PdCoO₂ delafossite, +1.2% (0001) biaxial strain by PBEsol+DMFT => Sommerfeld coefficient 1.492 mJ/(mol K²); vs experiment: unstrained PdCoO2 (R-3m): Sommerfeld coefficient 1.28 mJ/(mol K²)
praseodymium iron silicide PrFe₂Si₂ [I4/mmm, tetragonal], (101) surface plane, thickness t = 3.6 Å by PBEsol+DMFT => Sommerfeld coefficient 6.200 mJ/(mol K²)
LaFeSn₃ intermetallic [I4mm, tetragonal] by PBEsol+DMFT => Sommerfeld coefficient 7.860 mJ/(mol K²)
NaRuO3 [P21/m] by PBEsol+DMFT => Sommerfeld coefficient 17.465 mJ/(mol K²)
ZrRh₃ intermetallic [Pm3̄m, cubic], at the lattice parameters of TiRh₃ by PBEsol+DMFT => Sommerfeld coefficient 7.812 mJ/(mol K²)
nickel germanide NiGe [P4/nmm, tetragonal] by PBEsol+DMFT => Sommerfeld coefficient 1.672 mJ/(mol K²)
Mo2Si [I4/mcm], +3.6% shear strain between [100] and [001] by PBEsol+DMFT => Sommerfeld coefficient 6.114 mJ/(mol K²)
RuPt intermetallic [Pmma, orthorhombic], at the lattice parameters of FePt by PBEsol+DMFT => Sommerfeld coefficient 7.178 mJ/(mol K²)
SrCuNiP2 [I-4m2], (100) surface, 6.0 Å film by PBEsol+DMFT => Sommerfeld coefficient 9.000 mJ/(mol K²)
Ir5RhAl6 [Cmmm], (010) surface, 12.7 Å film by PBEsol+DMFT => Sommerfeld coefficient 7.21 mJ/(mol K²)
RuCo₅Cu₂ intermetallic [Immm, orthorhombic] by PBEsol+DMFT => Sommerfeld coefficient 133.84 mJ/(mol K²)
Sc₄RuCo intermetallic [I422, tetragonal] by PBEsol+DMFT => Sommerfeld coefficient 16.182 mJ/(mol K²)
cobalt platinum nickel nitride CoPtNi₂N [P4/mmm, tetragonal] by PBEsol+DMFT (remark: not the ground state) => Sommerfeld coefficient 34.315 mJ/(mol K²)
Y₂VIr₂Rh intermetallic [C2/m, monoclinic] by PBEsol+DMFT => Sommerfeld coefficient 9.930 mJ/(mol K²)
V2Pt3S4Se6 [P3m1] by PBEsol+DMFT => Sommerfeld coefficient 113.31 mJ/(mol K²)
Nb₂TaVGe₄Sb₄ [I4mm, tetragonal] by PBEsol+DMFT => Sommerfeld coefficient 11.86 mJ/(mol K²)